CaYCuTe3 (P21/m)
functional: r²SCAN+rVV10
vibrational free energy at 50 K: 20 meV atom⁻¹
vibrational free energy at 100 K: 14 meV atom⁻¹
vibrational free energy at 200 K: -13 meV atom⁻¹
vibrational free energy at 298 K: -52 meV atom⁻¹
vibrational free energy at 600 K: -214 meV atom⁻¹
vibrational free energy at 1000 K: -490 meV atom⁻¹

crystalline IrNb deposited on a-Al2O3, with 4.5 interfacial O atoms per nm²
functional: DFT-r2SCAN
remark: a learned potential made the glass
vacuum work function of the electrode cleaved from the insulator: 4.887 eV
W_sep (unrelaxed): 2.831 J/m^2

monoclinic U2W3Si4 (P2_1/c), (100) facet, outermost layer Si, subsurface U
functional: DFT-r2SCAN
surface energy σ: 1.61 J/m^2

tetragonal TiV3 (P4/nmm)
functional: DFT-r2SCAN
mass density: 5.78 g cm⁻³
energy relative to competing phases: 58 meV atom⁻¹
N(EF): 1.58 per eV per atom

Mg3Ir2PdIn3 (P-62m)
functional: MS-PBEl
E_f: -0.31 eV/atom

tetragonal Ti4CoIn3 (P4/mmm)
functional: DFT-r2SCAN
DOS at the Fermi level: 0.75 per eV per atom

Heusler TiFe2Si
functional: DFT (LDA)
bulk modulus K: 267 GPa

trigonal WHfVO6 (P312)
functional: rMS-RPBEl
remark: not the ground state
max. atomic spin moment ms: 2.275 μB

SnSTe (P63mc), +2% uniaxial strain along [1-100], other dimensions held
functional: r²SCAN+D3(BJ)
lowest ω_opt(Γ) (< 0 if imaginary): 23.55 1/cm

orthorhombic BaAgScSe2S (Cmcm)
functional: DFT-r2SCAN
energy separation between the two highest valence bands: 0.10 eV

K2Tl3AgBr6 (C2/m)
functional: DFT-HSE06
calculated energy band gap: 3.48 eV

tetragonal Hf2Co2Pt2ZnAl (P-4m2)
functional: DFT-r2SCAN
calculated Eg (with SOC): 0.00 eV

epsilon-MoO3, point defect P_{Mo}, x_P = 25%
functional: HSE12
remark: doubtful
calculated widest DOS gap near the Fermi level EF: 3.035 eV
measured: undoped MoO3 (Pnma): band gap 2.9 eV (crystalline)

Ta2NbO6 (P42/mnm)
functional: DFT-r2SCAN
E_f: -2.83 eV/atom

monoclinic Ga4Te2SeS (Pm), +2% [010] uniaxial strain
functional: SevenNet-l3i5+D3(BJ) (machine-learned potential)
cell volume per atom: 26.6 Å^3/atom

monoclinic Hf2NiSi (P2_1/m)
functional: DFT-r2SCAN
interband ε2 at 3 eV: 11
interband ε2 at 5 eV: 9.1

monoclinic Sc(SO4)(OH) (C2/c)
functional: DFT-r2SCAN
Vzz at the Sc nucleus: -4.44 ×10²¹ V/m²
quadrupole asymmetry parameter for scandium: 0.26
Sc NQCC (absolute value): 23.6 MHz
highest zero-field quadrupole resonance frequency of the Sc nuclei: 5.03 MHz
Vzz at the H nucleus: 4.20 ×10²¹ V/m²
quadrupole asymmetry parameter for hydrogen: 0.07

tetragonal CdMg3Se4 (I-42m)
functional: DFT-r2SCAN
Hill-averaged shear modulus GH: 17.19 GPa
E_Hill: 46.34 GPa
stiffness matrix element C11: 63.70 GPa
stiffness matrix element C12: 44.25 GPa
stiffness matrix element C13: 44.16 GPa

monoclinic SrCr(AsO4)2 (C2/m)
functional: r²SCAN+U
magnetic moment per atom: 0.00 μB per atom

tetragonal TiTaNbRh (P4mm), (110) facet, 9.0 Å thick film
functional: mBEEF
remark: doubtful: it includes the strain energy of another functional's geometry
surface energy σ: 2.25 J/m^2

monoclinic NbIr2Te6 (C2/m)
functional: r²SCAN+rVV10
worst-axis ρ0λ: 46.2 ×10⁻¹⁶ Ω m²

orthorhombic Mo2CoNi (Pmmm)
functional: DFT-r2SCAN
Vzz at the Mo nucleus: 1.60 ×10²¹ V/m²
quadrupole asymmetry parameter for molybdenum: 0.76
Mo NQCC (absolute value): 0.850 MHz
highest zero-field quadrupole resonance frequency of the Mo nuclei: 0.234 MHz
Vzz at the Co nucleus: 0.33 ×10²¹ V/m²
quadrupole asymmetry parameter for cobalt: 0.11

monoclinic MnAlB (C2/m)
functional: PET-OMat-S (machine-learned potential)
remark: without LO-TO splitting
highest phonon wavenumber at q = 0 (without LO–TO splitting): 930 1/cm

6H-Ba3YRu2O9
functional: r²SCAN shifted to the HSE06 gap
calculated absorption threshold measured from the band-gap energy: 0.10 eV
direct optical absorption onset E_onset at 10 μm⁻¹: 1.89 eV
linear absorption coefficient (direct transitions, 589 nm): 3.3 per μm
ideal PCE at 0.5 μm absorber thickness (direct transitions only): 25.7 %

hexagonal YPt2Sn (P6_3/mmc)
functional: DFT-r2SCAN
(1/ρ)(dρ/dT) at 300 K: 0.35 % per K
electrical resistivity at 77 K: 3.3 uOhm cm
lowest 8 nm nanowire resistivity among the three axes at 300 K: 25 uOhm cm
300 K current-weighted mean free path of conduction electrons: 9.2 nm
Drude relaxation time at 300 K: 12 fs
electronic thermal conductivity from the Wiedemann–Franz law at 300 K: 43 W/(m K)

hexagonal La6NiGe2 (P-62m)
functional: DFT-r2SCAN
DOS at the Fermi level: 1.12 per eV per atom

tetragonal scheelite BiVO4, mobile holes (h⁺)
functional: HSE06 + spin-orbit coupling
Seebeck coefficient S at T = 600 K and doping concentration 1e+18 cm⁻³: 758 μV/K
Seebeck coefficient S at T = 600 K and doping concentration 1e+19 cm⁻³: 560 μV/K
Seebeck coefficient S at T = 600 K and doping concentration 1e+20 cm⁻³: 362 μV/K
Seebeck coefficient S at T = 600 K and doping concentration 1e+21 cm⁻³: 169 μV/K

hexagonal MgCuSn (P-62m)
functional: DFT-r2SCAN
interband ε2 at 0.5 eV: 70
interband ε2 at 0.75 eV: 82
interband ε2 at 1 eV: 38
interband ε2 at 1.25 eV: 27
interband ε2 at 1.5 eV: 25
interband ε2 at 2 eV: 21

cubic Cd6ZrO8 (Fm-3m)
functional: DFT-HSE06
calculated minimum direct band gap: 1.581 eV
reciprocal of the direction-averaged inverse hole effective mass: 0.804 m_e

C4H12Cl4FeN (Pma2)
functional: r²SCAN+rVV10
cell volume per atom: 12.4 Å^3/atom
measured: volume 13.50 Å³/atom (295 K, diffraction)

orthorhombic Sc4GaAlN6 (Amm2)
functional: DFT-PBEsol
remark: without LO-TO splitting
highest phonon wavenumber at q = 0 (without LO–TO splitting): 632 1/cm

rhombohedral LaZnPS (R-3m), neutral point defect V_{Zn}, periodic cell with 32 atoms
functional: DFT-r2SCAN
remark: doubtful: the moment doesn't fit the electron count, so bands are partly filled on this k-mesh
net spin magnetization integrated over the cell: 1.485 μB
max. atomic spin moment ms: 0.157 μB